Calculated properties

Ta3Nb4 [I4/mmm], (110) surface, 4.6 Å film | r2SCAN | γ_surf: 2.36 J m-2
ordered Ge0.8Si0.2 [I41/amd, #141], neutral Ge_Si defect, 50 atoms per supercell | r2SCAN | average displacement of first-nearest-neighbor atoms away from the defect site: 0.041 angstrom | displacement d_max of the most displaced host atom: 0.041 angstrom
amorphous Sc0.6Ga0.4O1.5 on monolayer WSe2 | r²SCAN with hybrid band edges (remark: a learned potential made the glass; this method failed its lab check) | band offset CBM(Sc0.6Ga0.4O1.5) − CBM(WSe2): 1.123 eV | band offset VBM(WSe2) − VBM(Sc0.6Ga0.4O1.5): 2.538 eV
copper antimony diselenide [Pm, #6] | r²SCAN+rVV10 | shear modulus G: 17.7 GPa | E: 45.0 GPa | Poisson's ratio ν: 0.27 | crystal density: 5.69 g/cm3 | bulk modulus of elasticity: 23.7 GPa | A^U: 2.8 [expt.: CuSbSe2 (Pnma): Young's modulus 53 GPa]